* NaNbO3/LaGaO3 on NaNbO3(001): a dielectric-dependent hybrid + SOC E$_{v}$(NaNbO$_{3}$) - E$_{v}$(LaGaO$_{3}$) -0.033 eV, calculated band gap E$_{g}$ of NaNbO$_{3}$ 3.531 eV, calculated band gap E$_{g}$ of LaGaO$_{3}$ 5.875 eV
* NiAuRb$_{2}$F$_{6}$ (Fm-3m, #225): r²SCAN magnetization M 0.10 μB per atom
* triphosphorus pentanitride (P2$_{1}$/c, #14): GGA-PBEsol bulk modulus 77 GPa [expt.: P3N5 (Imm2): bulk modulus = 130.3 GPa (powder, high-pressure XRD)]
* non-crystalline AlNO (atomic ratio Al:N:O = 42.9:14.3:42.9), carbon substitutional on nitrogen (CN), mean over sites: HSE (remark: this method missed its lab check in oxides; a learned potential made the glass; only 3 of 6 sites gave a value) vertical defect level above E$_{v}$, charge state 0 to +1 -0.33 eV, vertical trap depth below the conduction band edge for q = 0 → +1 4.71 eV
* MgZrCu4 (F-43m): PET-OMAD-S (machine-learned potential) (remark: without LO-TO splitting) top zone-centre optical mode 304 cm-1
* In$_{9}$Zn$_{4}$Sc$_{11}$ (Cmmm, #65): r²SCAN electron occupation of the 3d subshell per scandium atom 2.0, barycentre of the filled part of the Sc 3d band referenced to the Fermi energy -1.57 eV, electron occupation of the 3d subshell per zinc atom 9.9, barycentre of the filled part of the Zn 3d band referenced to the Fermi energy -7.55 eV, electron occupation of the 5s subshell per indium atom 1.2, barycentre of the filled part of the In 5s band referenced to the Fermi energy -6.07 eV
* Ni$_{3}$Mn$_{2}$CrP$_{6}$O$_{24}$ (P1, #1): r²SCAN+U electron occupation of the 3d subshell per nickel atom 8.1, barycentre of the filled part of the Ni 3d band referenced to the Fermi energy -2.81 eV, electron occupation of the 3d subshell per manganese atom 4.9, barycentre of the filled part of the Mn 3d band referenced to the Fermi energy -3.97 eV, electron occupation of the 3d subshell per chromium atom 3.9, barycentre of the filled part of the Cr 3d band referenced to the Fermi energy -3.40 eV
* GaPtYSr (Amm2, #38): HSE bulk modulus 51 GPa
* Cs3CrCl7 (P21/c): HSE max. abs. magnetic moment per Cr atom (within atomic spheres) 2.04 μB
* UCaS$_{3}$ (Pnma, #62): r²SCAN electron effective mass along b 2.9 m_e, electron effective mass along the a axis 6.9 m_e
* NaTa3N5 (Cmcm): r²SCAN + SOC (remark: The undoped crystal's own electrons and holes change the coefficient by 10 μV/K or more up to 10²¹ per cm³ at 300 K, up to 10²¹ at 600 K and up to 10²¹ at 900 K, and the second set's often at heavier doping and lower temperature too. Those values hang on the overlap, and on giving electrons and holes the same relaxation time. r2SCAN can close a real gap. HSE06 gives these bands no gap) Seebeck coefficient α at 300 K without doping 6 uV/K, Seebeck coefficient α at 600 K without doping 9 uV/K, Seebeck coefficient α at 900 K without doping 9 uV/K
* hexagonal rhenium diboride: r²SCAN bare conduction-electron plasma energy E$_{p}$ 6.19 eV, smallest eigenvalue of the unscreened plasma frequency tensor 4.59 eV, energy of the lowest-lying plasmon 1.58 eV, interband transition threshold 1.69 eV, width Δ(ħω) of the transparency band above the plasmon 0.11 eV, total solar absorptance of an opaque surface 51 %
* Sn$_{2}$NpLiCl$_{8}$ (P-1, #2): r²SCAN+U energy above the ground-state hull 68 meV atom⁻¹, density ρ 3.63 g/cm³
* amorphous La2O3, Ca on La's site: HSE (remark: this method failed its lab check; a learned potential made the glass) σ of ε(0/-1) − E$_{VBM}$ over sites 0.08 eV
* Cu3AsS4 (I-42m), interstitial As, in the growth that favours it most: r²SCAN with HSE06 band edges (remark: further charges may be stable) energy of defect formation with the Fermi level at the gap centre 3.03 eV
* Na$_{2}$CsAsO$_{4}$ (I-42m, #121): r²SCAN magnetization M 0.00 μB per atom
* BaNi3V2O8(OH)2 (R-3m): r²SCAN+U energy above the ground-state hull 0.0 meV atom⁻¹, density ρ 4.60 g/cm³
* indium(I) chloride (Cmcm, #63): HSE ε$_{∞}$ 6.09, optical refractive index 2.47, optical anisotropy Δn 0.323, reflectivity below the band gap 0.179, electronic dipole polarizability 8.45 Å³ per formula unit
* Ba3Pd2Ag3 (Cmcm): r²SCAN electron occupation of the 5p subshell per barium atom 6.0, barycentre of the filled part of the Ba 5p band referenced to the Fermi energy -13.97 eV, electron occupation of the 4d subshell per palladium atom 9.7, barycentre of the filled part of the Pd 4d band referenced to the Fermi energy -2.29 eV, electron occupation of the 4d subshell per silver atom 9.9, barycentre of the filled part of the Ag 4d band referenced to the Fermi energy -4.81 eV
* Au$_{2}$MgF$_{12}$ (C2/c, #15): r²SCAN electron DOS mass m$_{de}$ 10 m_e, effective density of states at the conduction band edge at 300 K 8.5e+20 cm⁻³, energy separation between the two lowest conduction bands 0.00 eV, hole mass 7.4 m_e, valence band DOS mass 14 m_e, 300 K effective density of valence-band states N$_{V}$ 1.3e+21 cm⁻³
* GaNi$_{4}$Sr$_{2}$Ge$_{3}$ (P-4m2, #115): r²SCAN stiffness matrix element C$_{11}$ 163 GPa, stiffness matrix element C$_{12}$ 44.5 GPa, stiffness matrix element C$_{13}$ 76.6 GPa, stiffness matrix element C$_{33}$ 122 GPa, stiffness matrix element C$_{44}$ 53.0 GPa, stiffness matrix element C$_{66}$ 27.0 GPa
* Mn$_{4}$Ti$_{3}$Si$_{4}$ (Immm, #71): r²SCAN partial DOS of Ti 3d states at E$_{F}$ per eV and Ti atom 0.54, partial DOS of Mn 3d states at E$_{F}$ per eV and Mn atom 0.47, partial DOS of Si 3p states at E$_{F}$ per eV and Si atom 0.11
* C15 LaNi2 (Fd-3m): r²SCAN ε$_{1}$ at 633 nm 5.3, dielectric loss factor ε″ at 633 nm wavelength 25
* orthorhombic OsAs$_{2}$(101) grown on cubic Ag$_{3}$PO$_{4}$(100): r²SCAN+rVV10 with HSE06 band edges E$_{v}$(OsAs$_{2}$) - E$_{v}$(Ag$_{3}$PO$_{4}$) 1.47 eV, E$_{c}$(OsAs$_{2}$) - E$_{c}$(Ag$_{3}$PO$_{4}$) 0.96 eV